* Pr3NbO4Cl6 (space group P63/m): r2SCAN shifted to the HSE06 gap static refractive index n(0) 1.98, optical permittivity ε_opt 3.93, n at 589 nm 2.02, birefringence in the long-wavelength limit 0.056, Δn at 589 nm 0.063, Abbe number (νd) 34
* SnCu2Te2 (space group C2/c): HSE06 theoretical energy band gap 0.38 eV
* Cu2BaGeS4 (space group P3_121), (10-10) face, a half layer of S termination above Ge, from the bulk band edges: HSE06 surface electron affinity 2.93 eV
* VMn2O5 (space group C2/c): r2SCAN+U maximum local magnetic moment 4.11 μB, volume magnetization μ0M 0.00 T, energy by which FM order is favored over the best competing order -12.5 meV per magnetic atom
* Cu2Ni5Sb (space group I4/mmm): r2SCAN B0 192 GPa
* LuK3F6 (space group C2/m): r2SCAN shifted to the HSE06 gap static refractive index n(0) 1.39, optical permittivity ε_opt 1.93, n at 589 nm 1.39, birefringence in the long-wavelength limit 0.004, Δn at 589 nm 0.004, Abbe number (νd) 110 [measured: LuK3F6 (phase not stated): refractive index 1.466 (at 589 nm, least principal value, Np' of crystal grains, may not be principal index)]
* PtCoTi (space group Cmcm), (151) face: r2SCAN workfunction 4.45 eV
* Nb2Ba4TeO12 (space group R3m), Sb_Te center, at the chemical potential limit most favorable to the defect: r2SCAN with HSE06 band edges defect formation energy with EF halfway between the VBM and CBM 0.61 eV
* MAB phase AlMn2B2, j: 1.15, double counting: fixed, bands: r2scan, kelvin: 600: r2SCAN+DMFT at 600 K with J = 1.15 eV and a fixed double counting, paramagnetic energy gap from paramagnetic DMFT 0.0 eV, largest dynamically screened local magnetic moment along a single axis in the paramagnetic phase (DMFT) 1.46 μB, largest unscreened (instantaneous) local moment along one axis within DMFT 2.45 μB [measured: AlMn2B2 (Cmmm): band gap 0 eV (metallic, no gap)]
* PtPdFr2H4 (space group Amm2): PET-MAD-S 1.6 (machine-learned potential) B0 22 GPa
* Pa2O4Se (space group R-3m): r2SCAN average volume per atom 14.3 Å³ per atom
* InAgTeS (space group Cc), Ag_In center: HSE06 (-1/-2) level relative to the valence band maximum 0.80 eV, (-1/-2) level's depth below the conduction band minimum 0.36 eV
* Mn3(BO3)2 (space group Pnnm): r2SCAN+U rigidity modulus 53.6 GPa, E 142 GPa, Poisson ratio (ν) 0.32, volumetric mass density 4.07 g/cm3, B 132 GPa, A^U 0.33 [measured: density 3.98 g/cm³ (jimboite)]
* VRhO4 (space group Cc): r2SCAN+U average volume per atom 10.3 Å³ per atom
* Au4Mn (space group C2/m): PBEsol (remark: not the ground state) net magnetic moment μ 0.00 μB/atom [measured: Au4Mn (Ni4Mo type, I4/m): saturation moment per atom 0.83 μB (extrapolated to 0 K)]
* VO (space group P6_3mc): revTPSS average volume per atom 10.1 Å³ per atom [measured: VO (Fm-3m): volume 8.74 Å³/atom (diffraction)]